We ran r2SCAN with HSE06 band edges on a vacancy on the potassium sublattice (V_{K}) in hexagonal KNbS2 [P6_3/mmc, no. 194] (optimal growth conditions for forming the defect) (remark: Its formation energy is below zero at every Fermi level, so either the crystal takes up this defect in bulk, or a competing phase that would limit it isn't listed) and found that its defect formation energy at the valence band maximum (q = 0) is -0.40 eV and its defect formation energy at the valence band maximum (q = -1) is -0.34 eV.
When trigonal AlSnO3 [P-31m, no. 162] is calculated with HSE06 hybrid DFT, the computed smallest valence-to-conduction band separation at the same k-point is 3.47 eV, the computed fundamental gap including spin–orbit effects is 3.47 eV and the computed lowest direct energy gap with spin–orbit effects is 3.47 eV.
In the lab, InN (F-43m) shows a highest zone-centre phonon of 457 cm⁻¹ (film, Raman scattering). We ran optB88-vdW on rock-salt InN [Fm-3m, no. 225] (remark: without LO-TO splitting) and found that its highest-frequency Γ mode without LO–TO splitting is 256 cm^-1.
We ran r2SCAN meta-GGA on monoclinic Sc2Pt2Al3Si [Cm, no. 8] (remark: metallic, and in good metals electrons carry most of the heat) and found that its K/μ is 1.82, its longitudinal sound velocity v_L is 5.65 km/s, its shear wave velocity is 3.18 km/s, its average sound velocity is 3.54 km/s, its Debye characteristic temperature is 412 K and its minimum phonon thermal conductivity is 1.0 W/m·K.
When Tm3GaO6 [Cmc21] is calculated with r2SCAN meta-GGA (remark: 4f levels left out), the ΔE_hull is 7 meV/atom and the density is 8.90 g/cm3.
When Y2In2Se [R-3m] is calculated with PET-OMat-S (machine-learned potential), the elastic tensor component C44 is 41.63 GPa, the Poisson's ratio (Voigt–Reuss–Hill average) is 0.258, the polycrystalline longitudinal sound velocity is 4.048 km/s, the polycrystalline shear wave velocity is 2.312 km/s and the Θ_D (elastic) is 257.1 K.
When orthorhombic Zr2Ni3Al5 [Cmc2_1, no. 36] is calculated with r2SCAN meta-GGA, the volume-normalised absorption cross-section of a small spherical particle in water over 400–700 nm is 15 μm²/μm³ and the volume-normalised absorption cross-section of a small spherical particle in water over 700–1350 nm is 5.3 μm²/μm³.
We ran r2SCAN+rVV10 on orthorhombic Ba2LaInTe5 [Cmc2_1, no. 36] and found that its barycentre of the filled part of the In 5s band referenced to the valence band edge E_v is -5.82 eV, its number of electrons in occupied 5p states per In atom is 1.8, its number of electrons in occupied 5s states per Te atom is 1.8, its barycentre of the filled part of the Te 5s band referenced to the valence band edge E_v is -10.01 eV, its number of electrons in occupied 5p states per Te atom is 4.8 and its barycentre of the filled part of the Te 5p band referenced to the valence band edge E_v is -1.53 eV.